Simulation summary

At the r2SCAN level, Ti4GeSi7 (P-1) shows a V/N of 14.4 Å³ per atom.
According to PBEsol, Cu3S3TaTe (R3m) has a V/N of 21.2 Å³ per atom.
At the r2SCAN level, Fe3MnRh12 (P4/mmm) shows a V/N of 13.6 Å³ per atom.
At the r2SCAN level, ordered Mg0.5Zn0.5Be2N2 (P2/m) shows a V/N of 7.6 Å³ per atom.
According to r2SCAN, BiCSc2 (P6_3/mmc) has a V/N of 18.8 Å³ per atom.
According to MS0, AuBiPb (P3m1) (+1% biaxial strain parallel to (0001)) has a V/N of 28.5 Å³ per atom.
At the CHGNet 0.3.0 (machine-learned potential) level, Cd3SnTe4 (Pm-3m) shows a V/N of 30.0 Å³ per atom.
Experiment gives AgCd3F20Zr3 (P63/m) a volume of 14.71 Å³/atom (diffraction). At the r2SCAN level, AgCd3F20Zr3 (P6_3/m) shows a V/N of 15.0 Å³ per atom.